Task: estimate the r2SCAN result for AgCuCl6 in No. 148 (at 3 GPa).
Answer: volume change -8.682 %

Task: estimate the r²SCAN+rVV10 result for C8H9Cl2NO4 in No. 2.
Answer: mean Bader charge on carbon atoms 0.50 e, mean Bader charge on hydrogen atoms 0.26 e, mean Bader charge on oxygen atoms -1.19 e, mean Bader charge on nitrogen atoms -1.15 e and mean Bader charge on chlorine atoms -0.23 e

Task: estimate the r2SCAN result for a neutral Hg vacancy in Hg3SeS2 in Cc (Hg-rich).
Answer: defect formation enthalpy ΔH_f 1.83 eV

Task: estimate the r²SCAN+rVV10 result for HgGa2Br8 in No. 15.
Answer: atomic volume 31.2 Å^3/atom

Q: What does PET-OMat-S (machine-learned potential) give for PtCd3 in No. 139?
A: The elastic modulus C44 is 33.35 GPa and the Voigt-Reuss-Hill Poisson ratio ν_VRH is 0.383.

Task: estimate the r²SCAN+rVV10 result for Li2Nb4O11 in C2/m (remark: has imaginary modes).
Answer: most negative phonon frequency -160 1/cm, largest phonon frequency in the Brillouin zone 969 1/cm and maximum ω_LO(Γ) 967 1/cm

Q: What does r²SCAN+U give for MoO2 in No. 225?
A: The ΔE_f is -2.08 eV atom⁻¹.
Experiment gives MoO2 (P21/c) a formation enthalpy of -588.9 kJ/mol (298 K).

Task: estimate the r²SCAN+rVV10 result for a random substitutional alloy of Cu0.5Ag0.5InSe2 in No. 122.
Answer: ΔH_mix 4.4 meV per atom, regular-solution coefficient of the mixing energy 0.070 eV per shared site, density 5.76 g/cm^3 and excess volume over the linear Vegard interpolation between end members -0.2 %

Task: estimate the r2SCAN result for In4P3As in R3m.
Answer: frequency of the lowest Γ-point optical mode (negative values denote imaginary frequencies) 40.68 1/cm, mean κ_lat (T = 300 K) 33.27 W/(m K), lattice thermal conductivity parallel to c (300 K) 33.04 W/(m K) and average lattice thermal conductivity of the isotopically pure crystal at 300 K 33.40 W/(m K)

Q: What does PBEsol give for NaSr2LiCl6 in No. 146?
A: The elastic modulus C13 is 14.68 GPa, the elastic modulus C33 is 26.01 GPa, the elastic modulus C44 is 11.65 GPa, the Voigt-Reuss-Hill Poisson ratio ν_VRH is 0.308, the aggregate compressional wave velocity V_P is 3.576 km s⁻¹ and the transverse sound velocity v_t of the polycrystalline aggregate is 1.884 km s⁻¹.

Q: What does r²SCAN+rVV10 give for K3Pr2AcS6 in No. 12?
A: The m_h* along a is 1.1 mₑ, the m_h* along b is 1.1 mₑ and the hole effective mass perpendicular to the ab plane is 3.3 mₑ.

Q: What does PET-OMat-S (machine-learned potential) give for Cu2CdTiTe4 in No. 121?
A: The ΔE_f is -0.31 eV atom⁻¹.

Task: estimate the SCAN result for α-ZrW2O8.
Answer: elastic modulus C33 152 GPa, elastic modulus C44 27.9 GPa and elastic modulus C66 27.9 GPa
In experiments on ZrW2O8 (P213), the C44 is 26.2 GPa (alpha, cubic, single crystal, 300 K, pulse-echo ultrasound).

Task: estimate the r²SCAN shifted to the HSE06 gap result for TlCdScF6 in No. 74.
Answer: n_a(589 nm) 1.56, n_b(589 nm) 1.56 and n_c(589 nm) 1.58

Q: What does r2SCAN give for CrRuIrGa in F-43m?
A: The bulk modulus B_0 is 252 GPa.

Task: estimate the r²SCAN+rVV10 result for Pb2Bi2S5 in No. 164.
Answer: electron effective mass m* 0.28 mₑ